DFT results

formula, space group, experimental value, theory, result
AlBa₂Cr₂F₁₁, No. 145, -, r2SCAN+U, G-modulus 23 GPa; modulus of elasticity 60 GPa
YAl(BO3)2, P63/m, -, r²SCAN, G-modulus 72 GPa; modulus of elasticity 190 GPa
CrSi2-type tantalum digermanide, -, -, r²SCAN, G-modulus 117 GPa; modulus of elasticity 284 GPa
MgAg4Sn, C2/m, -, r²SCAN, G-modulus 24.6 GPa; modulus of elasticity 67.0 GPa; transverse contraction ratio 0.36; mass per unit volume 8.58 g/cm3; B 82.4 GPa; universal elastic anisotropy index 1.8
AlInLi₂Te₄, No. 7, -, r2SCAN+rVV10, G-modulus 13 GPa; modulus of elasticity 33 GPa
FeNi₄Ti₅, No. 123, -, r²SCAN, G-modulus 51.4 GPa; modulus of elasticity 138 GPa; transverse contraction ratio 0.35; mass per unit volume 6.59 g/cm3; B 149 GPa; universal elastic anisotropy index 0.07
Pt2Ta9S6, P-62m, -, r²SCAN, G-modulus 53.5 GPa; modulus of elasticity 143 GPa; transverse contraction ratio 0.33; mass per unit volume 11.5 g/cm3; B 142 GPa; universal elastic anisotropy index 0.34
CaTeO4, P2/c, -, r²SCAN, G-modulus 51.9 GPa; modulus of elasticity 134 GPa; transverse contraction ratio 0.29; mass per unit volume 4.88 g/cm3; B 106 GPa; universal elastic anisotropy index 1.3
thiospinel MnS₄Sc₂, -, -, r²SCAN, G-modulus 30 GPa; modulus of elasticity 79 GPa
CuIrMg₃Y₃Zn, No. 174, -, r²SCAN, G-modulus 25.4 GPa; modulus of elasticity 67.5 GPa; transverse contraction ratio 0.33; mass per unit volume 5.65 g/cm3; B 65.2 GPa; universal elastic anisotropy index 1.2
Ba2ZnReO6, Fm-3m, -, r²SCAN, G-modulus 54.5 GPa; modulus of elasticity 145 GPa; transverse contraction ratio 0.33; mass per unit volume 7.77 g/cm3; B 145 GPa; universal elastic anisotropy index 0.24
Ag₂La₄N, No. 12, -, r²SCAN, G-modulus 17.0 GPa; modulus of elasticity 46.1 GPa; transverse contraction ratio 0.36; mass per unit volume 6.89 g/cm3; B 53.2 GPa; universal elastic anisotropy index 0.94
In₃SZr₅, No. 193, -, r²SCAN, G-modulus 70.2 GPa; modulus of elasticity 174 GPa; transverse contraction ratio 0.24; mass per unit volume 7.17 g/cm3; B 111 GPa; universal elastic anisotropy index 0.02
Lu₂O₂Te, No. 38, -, GGA-PBEsol, G-modulus 28 GPa; modulus of elasticity 75 GPa
ThRu3Si2, P6/mmm, -, r²SCAN, G-modulus 98.4 GPa; modulus of elasticity 255 GPa; transverse contraction ratio 0.30; mass per unit volume 10 g/cm3; B 207 GPa; universal elastic anisotropy index 0.48
H₄N₄ReV, No. 51, -, r2SCAN+rVV10, G-modulus 68 GPa; modulus of elasticity 161 GPa
Co₂Nb₂TaZr, No. 42, -, r²SCAN, G-modulus 47.2 GPa; modulus of elasticity 131 GPa; transverse contraction ratio 0.39; mass per unit volume 9.99 g/cm3; B 190 GPa; universal elastic anisotropy index 0.90
Ba₂Ga₂LaLuO₈, No. 4, -, r²SCAN, G-modulus 52 GPa; modulus of elasticity 132 GPa
Ag₂MgS₄Sn, No. 82, -, r²SCAN, G-modulus 14.7 GPa; modulus of elasticity 40.7 GPa; transverse contraction ratio 0.38; mass per unit volume 4.23 g/cm3; B 56.6 GPa; universal elastic anisotropy index 1.1
Ge₃PrV, No. 194, -, r²SCAN, G-modulus 65.3 GPa; modulus of elasticity 159 GPa; transverse contraction ratio 0.22; mass per unit volume 7.00 g/cm3; B 91.3 GPa; universal elastic anisotropy index 0.07
α-zirconium tungstate, -, "density 5.072 g/cm³, bulk modulus 74.5 GPa (alpha, cubic, 300 K, resonant ultrasound)", r²SCAN, G-modulus 32.4 GPa; modulus of elasticity 87.6 GPa; transverse contraction ratio 0.35; mass per unit volume 4.99 g/cm3; B 99.6 GPa; universal elastic anisotropy index 0.21
SbSc₃Te₂, No. 15, -, r2SCAN+rVV10, G-modulus 38.4 GPa; modulus of elasticity 97.2 GPa; transverse contraction ratio 0.27; mass per unit volume 5.62 g/cm3; B 69.4 GPa; universal elastic anisotropy index 1.5
Remeika phase Ir₄Sm₃Sn₁₃, -, -, r²SCAN, G-modulus 55.6 GPa; modulus of elasticity 141 GPa; transverse contraction ratio 0.26; mass per unit volume 9.97 g/cm3; B 99.4 GPa; universal elastic anisotropy index 0.11
As₂BaP, No. 5, -, r2SCAN+rVV10, G-modulus 23 GPa; modulus of elasticity 60 GPa
Ba₂MgPt₂, No. 71, -, r²SCAN, G-modulus 17.7 GPa; modulus of elasticity 46.5 GPa; transverse contraction ratio 0.32; mass per unit volume 8.33 g/cm3; B 40.6 GPa; universal elastic anisotropy index 0.37
B₃Ba₃GaO₉, No. 148, -, r²SCAN, G-modulus 46.5 GPa; modulus of elasticity 120 GPa; transverse contraction ratio 0.29; mass per unit volume 5.20 g/cm3; B 94.0 GPa; universal elastic anisotropy index 0.44
CaGa₂Ni₃, No. 191, -, r2SCAN+rVV10, G-modulus 66 GPa; modulus of elasticity 168 GPa
CSe₅Zr₄, No. 12, -, r²SCAN, G-modulus 49.3 GPa; modulus of elasticity 119 GPa; transverse contraction ratio 0.21; mass per unit volume 5.96 g/cm3; B 67.7 GPa; universal elastic anisotropy index 0.29
NaO₉V₄, No. 7, -, r2SCAN+U, G-modulus 39 GPa; modulus of elasticity 94 GPa
CuAl, P21/m, CuAl (C2/m): Young's modulus 155 GPa; CuAl (body-centered orthorhombic): density 5.13 g/cm³, r²SCAN, G-modulus 66.9 GPa; modulus of elasticity 169 GPa; transverse contraction ratio 0.27; mass per unit volume 5.55 g/cm3; B 118 GPa; universal elastic anisotropy index 0.63
double perovskite YNMO, -, -, r²SCAN, G-modulus 93 GPa; modulus of elasticity 240 GPa
Au₄InMg₅, No. 123, -, r²SCAN, G-modulus 26.4 GPa; modulus of elasticity 70.8 GPa; transverse contraction ratio 0.34; mass per unit volume 9.16 g/cm3; B 74.2 GPa; universal elastic anisotropy index 1.4